compound	symmetry	functional	result	measured
ZnCN2	C2/c	a learned potential, harmonic, on a structure that the potential relaxed and DFT didn't	upper-to-lower edge frequency ratio of the lowest phonon band gap (machine-learning potential, 1 if no gap) 1.08; zero-point energy from a machine-learned potential 105.4 meV per atom; vibrational entropy at 298 K from a machine-learning potential 74.0 J/(mol K)	-
Ti2ZrC3	I4/mmm	PET-OMAD-S (machine-learned potential)	softest optical mode frequency at q = 0 (negative if unstable) 192.0 1/cm; α_V/3 (300 K) 6.393 ppm/°C; mean Gruneisen parameter ⟨γ⟩ (300 K) 1.650; constant-pressure heat capacity at 300 K 109.68 J/(mol K); entropy (298.15 K) 90.90 J/(mol K)	-
ZrTiO4	I4_1/amd	PET-OMAD-S (machine-learned potential)	softest optical mode frequency at q = 0 (negative if unstable) 130.2 1/cm; α_V/3 (300 K) 3.192 ppm/°C; mean Gruneisen parameter ⟨γ⟩ (300 K) 0.723; constant-pressure heat capacity at 300 K 113.16 J/(mol K); entropy (298.15 K) 114.30 J/(mol K)	ZrTiO4 (Pbcn): linear thermal expansion coefficient 8.29 10⁻⁶/K (ceramic), heat capacity 114 J/(mol K) (298 K), standard entropy 116.7 J/(mol K) (298 K)
zinc-blende CdS	-	DFT-PBEsol	α_V/3 (300 K) 3.612 ppm/°C; mean Gruneisen parameter ⟨γ⟩ (300 K) 0.433; constant-pressure heat capacity at 300 K 46.32 J/(mol K); entropy (298.15 K) 72.66 J/(mol K)	CdS (P63mc): Grüneisen parameter 0.61 (298 K), heat capacity 47.6 J/(mol K) (300 K); CdS (wurtzite, P63mc): linear thermal expansion coefficient 4 10⁻⁶/K, standard entropy 71 J/(mol K) (298 K)
rock-salt SrO	Fm-3m	PET-OMAD-S (machine-learned potential)	α_V/3 (300 K) 12.77 ppm/°C; mean Gruneisen parameter ⟨γ⟩ (300 K) 1.515; constant-pressure heat capacity at 300 K 45.98 J/(mol K); entropy (298.15 K) 56.48 J/(mol K)	linear thermal expansion coefficient 13.7 10⁻⁶/K (295 K, compiled room-temperature measurements), Grüneisen parameter 1.68 (NaCl structure, from thermal data), heat capacity 44.5 J/(mol K) (298.15 K), standard entropy 54.4 J/(mol K) (298.15 K, evaluated compilation)
SrNi12B6	R-3m	a learned potential, quasi-harmonic to first order, at constant pressure, on a structure that the potential relaxed and DFT didn't	heat capacity at constant pressure at 300 K by a learned potential 395 J/(mol K)	-
MgTi3B8	P6/mmm	PET-OMAD-S (machine-learned potential)	α_V/3 (300 K) 6.811 ppm/°C; mean Gruneisen parameter ⟨γ⟩ (300 K) 1.438; constant-pressure heat capacity at 300 K 181.1 J/(mol K); entropy (298.15 K) 117.36 J/(mol K)	-
NdNi2As2	I4/mmm	a learned potential, quasi-harmonic to first order, at constant pressure, on a structure that the potential relaxed and DFT didn't	heat capacity at constant pressure at 300 K by a learned potential 122.0 J/(mol K)	-